Calculated properties

r2SCAN+rVV10 predicts that monoclinic AtBa₂HO [C2/m] has a phonon entropy Sph(50 K) of 40.0 J/(mol K), a phonon entropy Sph(100 K) of 84.0 J/(mol K), a phonon entropy Sph(200 K) of 142.0 J/(mol K), a phonon entropy Sph(298 K) of 181.5 J/(mol K), a phonon entropy Sph(600 K) of 259.0 J/(mol K) and a phonon entropy Sph(1000 K) of 320.0 J/(mol K). r2SCAN meta-GGA gives cubic yttrium oxyfluoride (YOF) [F4̄3m] a phonon entropy Sph(50 K) of 2.4 J/(mol K), a phonon entropy Sph(100 K) of 12.3 J/(mol K), a phonon entropy Sph(200 K) of 38.4 J/(mol K), a phonon entropy Sph(298 K) of 60.9 J/(mol K), a phonon entropy Sph(600 K) of 108.0 J/(mol K) and a phonon entropy Sph(1000 K) of 144.9 J/(mol K). r2SCAN meta-GGA gives FeB-type HfSi [Pnma] a phonon entropy Sph(50 K) of 4.0 J/(mol K), a phonon entropy Sph(100 K) of 15.4 J/(mol K), a phonon entropy Sph(200 K) of 37.2 J/(mol K), a phonon entropy Sph(298 K) of 53.6 J/(mol K), a phonon entropy Sph(600 K) of 86.2 J/(mol K) and a phonon entropy Sph(1000 K) of 111.2 J/(mol K). r2SCAN meta-GGA gives orthorhombic niobium(V) oxide (Nb2O5) [P2₁2₁2₁] a phonon entropy Sph(50 K) of 9.8 J/(mol K), a phonon entropy Sph(100 K) of 34.3 J/(mol K), a phonon entropy Sph(200 K) of 88.2 J/(mol K), a phonon entropy Sph(298 K) of 135.1 J/(mol K), a phonon entropy Sph(600 K) of 237.3 J/(mol K) and a phonon entropy Sph(1000 K) of 321.3 J/(mol K). In the lab, Nb2O5 (high-temperature form, P2/m) shows a standard entropy of 32.8 cal/(mol K) (298 K). r2SCAN meta-GGA predicts that NaPr2(SO4)2F3 [C2/c] has a phonon entropy Sph(50 K) of 22 J/(mol K), a phonon entropy Sph(100 K) of 91 J/(mol K), a phonon entropy Sph(200 K) of 222 J/(mol K), a phonon entropy Sph(298 K) of 326 J/(mol K), a phonon entropy Sph(600 K) of 552 J/(mol K) and a phonon entropy Sph(1000 K) of 741 J/(mol K). r2SCAN meta-GGA predicts that Cu3TaSe2S2 [Cmm2] has a phonon entropy Sph(50 K) of 34.4 J/(mol K), a phonon entropy Sph(100 K) of 96.8 J/(mol K), a phonon entropy Sph(200 K) of 200.0 J/(mol K), a phonon entropy Sph(298 K) of 271.2 J/(mol K), a phonon entropy Sph(600 K) of 404.8 J/(mol K) and a phonon entropy Sph(1000 K) of 505.6 J/(mol K). r2SCAN meta-GGA gives tetragonal lutetium pyrosilicate (Lu2Si2O7) [P4₃2₁2] a phonon entropy Sph(50 K) of 11 J/(mol K), a phonon entropy Sph(100 K) of 45 J/(mol K), a phonon entropy Sph(200 K) of 120 J/(mol K), a phonon entropy Sph(298 K) of 187 J/(mol K), a phonon entropy Sph(600 K) of 339 J/(mol K) and a phonon entropy Sph(1000 K) of 468 J/(mol K). r2SCAN meta-GGA gives monoclinic calcium tungsten oxide (CaWO4) [P2/c] a phonon entropy Sph(50 K) of 10.2 J/(mol K), a phonon entropy Sph(100 K) of 33.0 J/(mol K), a phonon entropy Sph(200 K) of 81.0 J/(mol K), a phonon entropy Sph(298 K) of 121.2 J/(mol K), a phonon entropy Sph(600 K) of 208.8 J/(mol K) and a phonon entropy Sph(1000 K) of 281.4 J/(mol K). Measurements on CaWO4 (I41/a) find a standard entropy of 126.4 J/(mol K) (298.15 K, evaluated compilation). r2SCAN meta-GGA predicts that Dy3CuGeS7 [P63] has a phonon entropy Sph(50 K) of 41 J/(mol K), a phonon entropy Sph(100 K) of 122 J/(mol K), a phonon entropy Sph(200 K) of 266 J/(mol K), a phonon entropy Sph(298 K) of 370 J/(mol K), a phonon entropy Sph(600 K) of 569 J/(mol K) and a phonon entropy Sph(1000 K) of 719 J/(mol K). r2SCAN+rVV10 predicts that tetragonal GdKTe₄ [P4/nbm] has a phonon entropy Sph(50 K) of 51.6 J/(mol K), a phonon entropy Sph(100 K) of 124.8 J/(mol K), a phonon entropy Sph(200 K) of 219.0 J/(mol K), a phonon entropy Sph(298 K) of 277.2 J/(mol K), a phonon entropy Sph(600 K) of 380.4 J/(mol K) and a phonon entropy Sph(1000 K) of 456.6 J/(mol K). r2SCAN meta-GGA predicts that half-Heusler LuNiSb [F-43m] has a phonon entropy Sph(50 K) of 10.5 J/(mol K), a phonon entropy Sph(100 K) of 37.5 J/(mol K), a phonon entropy Sph(200 K) of 80.1 J/(mol K), a phonon entropy Sph(298 K) of 108.0 J/(mol K), a phonon entropy Sph(600 K) of 159.0 J/(mol K) and a phonon entropy Sph(1000 K) of 197.1 J/(mol K). r2SCAN meta-GGA predicts that tetragonal GeTiY [I4/mmm] has a phonon entropy Sph(50 K) of 6.9 J/(mol K), a phonon entropy Sph(100 K) of 30.0 J/(mol K), a phonon entropy Sph(200 K) of 70.5 J/(mol K), a phonon entropy Sph(298 K) of 97.8 J/(mol K), a phonon entropy Sph(600 K) of 148.8 J/(mol K) and a phonon entropy Sph(1000 K) of 186.6 J/(mol K). r2SCAN+rVV10 gives triclinic C₈H₆O₆Pb [P1̄] a phonon entropy Sph(50 K) of 29 J/(mol K), a phonon entropy Sph(100 K) of 84 J/(mol K), a phonon entropy Sph(200 K) of 178 J/(mol K), a phonon entropy Sph(298 K) of 260 J/(mol K), a phonon entropy Sph(600 K) of 466 J/(mol K) and a phonon entropy Sph(1000 K) of 668 J/(mol K). r2SCAN meta-GGA gives orthorhombic aluminium arsenate (AlAsO4) [Cmmm] a phonon entropy Sph(50 K) of 1.2 J/(mol K), a phonon entropy Sph(100 K) of 8.4 J/(mol K), a phonon entropy Sph(200 K) of 37.2 J/(mol K), a phonon entropy Sph(298 K) of 69.6 J/(mol K), a phonon entropy Sph(600 K) of 150.6 J/(mol K) and a phonon entropy Sph(1000 K) of 220.8 J/(mol K). r2SCAN meta-GGA predicts that Rb2USi4O12 [P-1] has a phonon entropy Sph(50 K) of 57 J/(mol K), a phonon entropy Sph(100 K) of 141 J/(mol K), a phonon entropy Sph(200 K) of 285 J/(mol K), a phonon entropy Sph(298 K) of 401 J/(mol K), a phonon entropy Sph(600 K) of 661 J/(mol K) and a phonon entropy Sph(1000 K) of 884 J/(mol K). r2SCAN+U predicts that triclinic F₆PdV [P1̄] has a phonon entropy Sph(50 K) of 16.0 J/(mol K), a phonon entropy Sph(100 K) of 54.4 J/(mol K), a phonon entropy Sph(200 K) of 130.4 J/(mol K), a phonon entropy Sph(298 K) of 191.2 J/(mol K), a phonon entropy Sph(600 K) of 316.8 J/(mol K) and a phonon entropy Sph(1000 K) of 415.2 J/(mol K). r2SCAN meta-GGA predicts that cubic Co₂GaTi [Fm3̄m] has a phonon entropy Sph(50 K) of 3.6 J/(mol K), a phonon entropy Sph(100 K) of 23.2 J/(mol K), a phonon entropy Sph(200 K) of 69.2 J/(mol K), a phonon entropy Sph(298 K) of 103.6 J/(mol K), a phonon entropy Sph(600 K) of 170.0 J/(mol K) and a phonon entropy Sph(1000 K) of 220.4 J/(mol K). r2SCAN+U predicts that columbite-type NiV2O6 [Pbcn] has a phonon entropy Sph(50 K) of 4.5 J/(mol K), a phonon entropy Sph(100 K) of 24.3 J/(mol K), a phonon entropy Sph(200 K) of 83.7 J/(mol K), a phonon entropy Sph(298 K) of 141.3 J/(mol K), a phonon entropy Sph(600 K) of 270.9 J/(mol K) and a phonon entropy Sph(1000 K) of 378.9 J/(mol K). r2SCAN meta-GGA predicts that Ho3ScO6 [R-3] has a phonon entropy Sph(50 K) of 13 J/(mol K), a phonon entropy Sph(100 K) of 50 J/(mol K), a phonon entropy Sph(200 K) of 133 J/(mol K), a phonon entropy Sph(298 K) of 205 J/(mol K), a phonon entropy Sph(600 K) of 359 J/(mol K) and a phonon entropy Sph(1000 K) of 481 J/(mol K). r2SCAN+rVV10 gives orthorhombic F₁₂GeTe₂ [Pnnm] a phonon entropy Sph(50 K) of 50 J/(mol K), a phonon entropy Sph(100 K) of 130 J/(mol K), a phonon entropy Sph(200 K) of 274 J/(mol K), a phonon entropy Sph(298 K) of 387 J/(mol K), a phonon entropy Sph(600 K) of 620 J/(mol K) and a phonon entropy Sph(1000 K) of 802 J/(mol K). r2SCAN meta-GGA predicts that orthorhombic O₃PtSr [Cmcm] has a phonon entropy Sph(50 K) of 6.0 J/(mol K), a phonon entropy Sph(100 K) of 24.5 J/(mol K), a phonon entropy Sph(200 K) of 64.0 J/(mol K), a phonon entropy Sph(298 K) of 99.0 J/(mol K), a phonon entropy Sph(600 K) of 174.5 J/(mol K) and a phonon entropy Sph(1000 K) of 235.5 J/(mol K). r2SCAN meta-GGA predicts that rhombohedral F₆InRh [R3̄] has a phonon entropy Sph(50 K) of 14.4 J/(mol K), a phonon entropy Sph(100 K) of 52.0 J/(mol K), a phonon entropy Sph(200 K) of 126.4 J/(mol K), a phonon entropy Sph(298 K) of 186.4 J/(mol K), a phonon entropy Sph(600 K) of 311.2 J/(mol K) and a phonon entropy Sph(1000 K) of 409.6 J/(mol K). r2SCAN+U predicts that triclinic NdO₃V [P1̄] has a phonon entropy Sph(50 K) of 6.0 J/(mol K), a phonon entropy Sph(100 K) of 23.0 J/(mol K), a phonon entropy Sph(200 K) of 63.0 J/(mol K), a phonon entropy Sph(298 K) of 98.5 J/(mol K), a phonon entropy Sph(600 K) of 174.5 J/(mol K) and a phonon entropy Sph(1000 K) of 235.5 J/(mol K). r2SCAN meta-GGA gives CoZr6Cl15 [Im-3m] a phonon entropy Sph(50 K) of 77 J/(mol K), a phonon entropy Sph(100 K) of 238 J/(mol K), a phonon entropy Sph(200 K) of 515 J/(mol K), a phonon entropy Sph(298 K) of 711 J/(mol K), a phonon entropy Sph(600 K) of 1078 J/(mol K) and a phonon entropy Sph(1000 K) of 1355 J/(mol K). r2SCAN+rVV10 gives monoclinic InSeTe₂ [P2₁/m] a phonon entropy Sph(50 K) of 36.4 J/(mol K), a phonon entropy Sph(100 K) of 83.6 J/(mol K), a phonon entropy Sph(200 K) of 145.2 J/(mol K), a phonon entropy Sph(298 K) of 183.6 J/(mol K), a phonon entropy Sph(600 K) of 252.4 J/(mol K) and a phonon entropy Sph(1000 K) of 303.2 J/(mol K). r2SCAN+U gives V3Si2O8 [Pc] a phonon entropy Sph(50 K) of 4 J/(mol K), a phonon entropy Sph(100 K) of 26 J/(mol K), a phonon entropy Sph(200 K) of 100 J/(mol K), a phonon entropy Sph(298 K) of 174 J/(mol K), a phonon entropy Sph(600 K) of 354 J/(mol K) and a phonon entropy Sph(1000 K) of 506 J/(mol K). r2SCAN meta-GGA predicts that AgSiBO4 [I-4] has a phonon entropy Sph(50 K) of 9.8 J/(mol K), a phonon entropy Sph(100 K) of 31.5 J/(mol K), a phonon entropy Sph(200 K) of 74.2 J/(mol K), a phonon entropy Sph(298 K) of 111.3 J/(mol K), a phonon entropy Sph(600 K) of 202.3 J/(mol K) and a phonon entropy Sph(1000 K) of 282.1 J/(mol K). r2SCAN+U predicts that Mn2CrSbO6 [P21/c] has a phonon entropy Sph(50 K) of 9 J/(mol K), a phonon entropy Sph(100 K) of 42 J/(mol K), a phonon entropy Sph(200 K) of 120 J/(mol K), a phonon entropy Sph(298 K) of 189 J/(mol K), a phonon entropy Sph(600 K) of 339 J/(mol K) and a phonon entropy Sph(1000 K) of 460 J/(mol K). r2SCAN meta-GGA predicts that tetragonal TiW₃ [P4/mmm] has a phonon entropy Sph(50 K) of 9.6 J/(mol K), a phonon entropy Sph(100 K) of 38.4 J/(mol K), a phonon entropy Sph(200 K) of 90.4 J/(mol K), a phonon entropy Sph(298 K) of 126.4 J/(mol K), a phonon entropy Sph(600 K) of 193.6 J/(mol K) and a phonon entropy Sph(1000 K) of 244.0 J/(mol K). r2SCAN meta-GGA gives tetragonal Ag₄O₅Te [I4/m] a phonon entropy Sph(50 K) of 47 J/(mol K), a phonon entropy Sph(100 K) of 117 J/(mol K), a phonon entropy Sph(200 K) of 226 J/(mol K), a phonon entropy Sph(298 K) of 305 J/(mol K), a phonon entropy Sph(600 K) of 463 J/(mol K) and a phonon entropy Sph(1000 K) of 587 J/(mol K). r2SCAN meta-GGA predicts that AgCuS [Cmcm] has a phonon entropy Sph(50 K) of 26.7 J/(mol K), a phonon entropy Sph(100 K) of 55.8 J/(mol K), a phonon entropy Sph(200 K) of 96.3 J/(mol K), a phonon entropy Sph(298 K) of 123.3 J/(mol K), a phonon entropy Sph(600 K) of 174.0 J/(mol K) and a phonon entropy Sph(1000 K) of 211.8 J/(mol K). r2SCAN meta-GGA predicts that Li3CuO3 [P42/mnm] has a phonon entropy Sph(50 K) of 4.2 J/(mol K), a phonon entropy Sph(100 K) of 19.6 J/(mol K), a phonon entropy Sph(200 K) of 63.0 J/(mol K), a phonon entropy Sph(298 K) of 105.7 J/(mol K), a phonon entropy Sph(600 K) of 206.5 J/(mol K) and a phonon entropy Sph(1000 K) of 291.2 J/(mol K).